Calculated properties

| Compound | Symmetry | System | Functional | Result | experimental value |
|---|---|---|---|---|---|
| cubic PbIrKH6 | F-43m, No. 216 | - | r2SCAN meta-GGA | atomic volume 12.7 A^3/atom | - |
| orthorhombic ordered Sn0.25Ge0.75O2 | Immm, No. 71 | - | rigid-ion Morse (force field) | atomic volume 10.0 A^3/atom | - |
| hexagonal Ga2Tb | P6/mmm, No. 191 | - | DFT (PBE) | E_f -0.66 eV atom⁻¹ | formation enthalpy = -216.9 kJ/mol (high-temperature direct synthesis calorimetry) |
| Rb5TlO4 | Pmmn | - | r2SCAN meta-GGA | ρ_calc 4.69 g/cm³; energy relative to the most stable decomposition products 32 meV atom⁻¹; cohesion energy 2.89 eV atom⁻¹ | - |
| rhombohedral Cr7In2Fe2S16 | R3m, No. 160 | - | r2SCAN meta-GGA | ρ_calc 3.90 g/cm³; energy relative to the most stable decomposition products 6 meV atom⁻¹; cohesion energy 4.09 eV atom⁻¹ | - |
| hexagonal La2O2S | P-3m1, No. 164 | +2.4% (0001) biaxial strain | HSE06@PBE | theoretical min. direct gap 4.911 eV | - |
| orthorhombic NaNO2 | Imm2, No. 44 | neutral vacancy on the N sublattice, supercell of 32 atoms | DFT (PBE) | net spin magnetic moment per cell 1 μB; maximum site-projected spin moment 0.421 μB | - |
| rock salt CaS | - | - | HSE06 hybrid DFT | theoretical smallest direct band-gap energy E_g,dir 4.30 eV | smallest direct gap = 5.3 eV |
| rock salt PbSe | - | - | DFT (PBEsol) | a-axis length 6.102 Å; ρ_calc 8.367 g/cm³; average nearest-neighbor distance 3.051 Å | a = 6.13 Å (cubic), density = 8.3 g/cm³ (rock salt, 300 K) |
| tetragonal CaRbAs | P4/nmm, No. 129 | - | HSE06 hybrid DFT | theoretical smallest direct band-gap energy E_g,dir 2.32 eV | - |
| rock-salt NaBr | Fm-3m | - | AM05 | m_h* (harmonic average over directions) 0.982 mₑ | - |
| tetragonal Ta2O5 | I4_1/amd, No. 141 | - | HSE06 hybrid DFT | theoretical electronic band gap 3.79 eV | Ta2O5 (phase not stated): band gap = 3.9 eV |
| orthorhombic FeBaNaH7 | C222_1, No. 20 | - | G0W0@r²SCAN | smallest direct energy gap from single-shot GW with r²SCAN orbitals and eigenvalues 3.37 eV; energy difference between the lowest direct and fundamental quasiparticle gaps (G₀W₀, r²SCAN starting point) 0.00 eV | - |
| rhombohedral ordered AlP0.25As0.75 | R3m, No. 160 | - | DFT (PBEsol) | polycrystalline transverse sound velocity 3.473 km/s; θ_D^el 409.0 K | - |
| orthorhombic NiBa2Se | Cmcm, No. 63 | - | r2SCAN meta-GGA | ρ_calc 4.94 g/cm³; cohesion energy 3.91 eV atom⁻¹; N(E_F) 0.473 per eV per atom | - |
| trigonal Fe4CaBaO8 | P-31m, No. 162 | - | DFT (PBE) | E_f -1.88 eV atom⁻¹ | - |